When cubic antiperovskite AsNSr3 is calculated with r2SCAN+rVV10, the per-atom electron population of the occupied As(4s) states is 1.8, the As 4s-band center vs. VBM (occupied states) is -9.75 eV, the per-atom electron population of the occupied As(4p) states is 4.9, the As 4p-band center vs. VBM (occupied states) is -1.73 eV, the per-atom electron population of the occupied N(2p) states is 4.9 and the N 2p-band center vs. VBM (occupied states) is -1.28 eV.
When the (021) surface of Sc2Ti2O7 (space group C2/m) is calculated with r2SCAN+U+rVV10, the specific surface energy is 1.25 J m-2.
When KNbF6 (space group P42/mcm) is calculated with r2SCAN, the electron effective mass m* is 40.00 mₑ.
We ran r2SCAN on CaInPtSn (space group Amm2) and found that its per-atom electron population of the occupied Pt(5d) states is 9.1, its band center ε_5d − E_F of occupied Pt states is -3.61 eV, its per-atom electron population of the occupied In(5s) states is 1.3, its band center ε_5s − E_F of occupied In states is -5.93 eV, its per-atom electron population of the occupied In(5p) states is 2.4 and its band center ε_5p − E_F of occupied In states is -3.13 eV.
When C3Cr6N (space group C2/m) is calculated with r2SCAN, the largest spin magnetic moment in an atom-centered sphere is 1.91 Bohr magnetons.
We ran r2SCAN+rVV10 on Hf(0001)/MnP-structured NiGe(210) and found that its interlayer distance at the interface is 1.82 Å.
When IrRhScZn (space group Pmmm) is calculated with r2SCAN, the wavelength of the reflectance dip is 680 nm and the reflectance at the dip is 49 %.
When BiTe2 (space group C2/m) is calculated with HSE06+SOC, the intrinsic Seebeck coefficient along the least conductive principal axis at room temperature is -15 uV/K, the intrinsic Seebeck coefficient along the least conductive principal axis at 600 K is -40 uV/K and the intrinsic Seebeck coefficient along the least conductive principal axis at 900 K is -69 uV/K.
We ran r2SCAN+U on AlCrLa2O6 (space group C2/m) and found that its largest spin magnetic moment in an atom-centered sphere is 2.38 Bohr magnetons.
We ran r2SCAN+U on AuV2O6 (space group P-1) and found that its Curie-Weiss temperature θ_CW is -94 K.
We ran BLYP on PbTe5Zn4 (space group R-3m) (at a pressure of 4 GPa) and found that its computed band gap E_g is 0.00 eV.
When a neutral Ti vacancy in TiW3 (space group Fm-3m) (32-atom cell, W-rich) is calculated with SCAN+rVV10 (remark: doubtful: it includes the strain energy of another functional's geometry), the E_form is 3.69 eV.
When KCr(C2O4)2·2H2O (space group C2/m) is calculated with r2SCAN+SOC, the Cr orbital magnetic moment (spin quantization axis along b) is -0.026 Bohr magnetons.
We ran r2SCAN+U on CuIrLa2O6 (space group C2/m) and found that its heat of formation is -2.37 eV/atom.
We ran r2SCAN on V2Pd (space group Cmcm) and found that its ρ_calc is 8.393 g/cm3, its average nearest-neighbor distance is 2.547 Å, its a-axis lattice constant is 4.282 Å, its b is 12.61 Å and its cell parameter along the c axis is 3.054 Å.
When Cl2FNNd2 (space group Ibam) is calculated with r2SCAN, the per-atom electron population of the occupied Nd(5d) states is 1.5, the Nd 5d-band center vs. VBM (occupied states) is -2.87 eV, the per-atom electron population of the occupied N(2p) states is 4.0, the N 2p-band center vs. VBM (occupied states) is -0.88 eV, the per-atom electron population of the occupied Cl(3p) states is 5.5 and the Cl 3p-band center vs. VBM (occupied states) is -3.41 eV.
In the lab, Rb (Im-3m) shows a band gap of 0 eV (a metal, no gap). We ran LDA+SOC on Rb (space group I4/mmm) and found that its computed band gap E_g is 0.00 eV.
When CuMgPtO4 (space group Imma) is calculated with r2SCAN shifted to the HSE06 gap, the refractive index n_a at 589 nm is 2.27, the refractive index for 589 nm light polarised parallel to the b-axis is 2.35 and the c-axis refractive index at 589 nm is 2.23.
We ran HSE06+SOC on the GaAs0.25Sb0.75/AlAs heterojunction grown on In0.77Ga0.23P(001) and found that its conduction band offset of AlAs with respect to GaAs0.25Sb0.75 is -0.172 eV, its valence band offset of GaAs0.25Sb0.75 with respect to AlAs is 1.28 eV, its computed band gap of GaAs0.25Sb0.75 is 0.696 eV and its computed band gap of AlAs is 1.81 eV.
When Ca3Y3MnS8 (space group R-3m) is calculated with r2SCAN, the mean Bader basin volume V_Bader of Ca is 13.2 Å^3, the mean Bader basin volume V_Bader of Y is 14.7 Å^3, the mean Bader basin volume V_Bader of Mn is 12.0 Å^3 and the mean Bader basin volume V_Bader of S is 31.0 Å^3.
When Lu2O2Te (space group P-3m1) is calculated with MACE-MPA-0 (machine-learned potential), the Voigt–Reuss–Hill shear modulus is 54.74 GPa, the E_VRH is 137.4 GPa, the C11 is 159.7 GPa, the C12 is 58.23 GPa, the C13 is 56.05 GPa and the C33 is 182.1 GPa.
We ran HSE06 on O8PdSrV2 (space group P-3) and found that its computed smallest direct gap is 3.578 eV.
When Al2AsGeRb (space group P3m1) (temperature: 300) is calculated with Boltzmann equation in PET-MAD, on a structure that the potential relaxed and DFT didn't, the phonon mean free path at 50% cumulative lattice thermal conductivity at room temperature (BTE, machine-learning potential) is 16.4 nm, the phonon thermal conductivity along a at room temperature from the BTE with MLIP force constants is 4.16 W/m·K, the MLIP-based phonon thermal conductivity in the b direction at room temperature from Boltzmann transport theory is 4.16 W/m·K and the c-axis lattice thermal conductivity at room temperature from the Boltzmann transport equation with a machine-learned potential is 1.79 W/m·K.
We ran r2SCAN+U shifted to the HSE06 gap on Ca2O6Rb3U (space group C2/m) and found that its RI (λ = 589 nm, ⊥ ab plane) is 1.82, its refractive index for 589 nm light polarised parallel to the b-axis is 1.87 and its refractive index n_a at 589 nm is 1.87.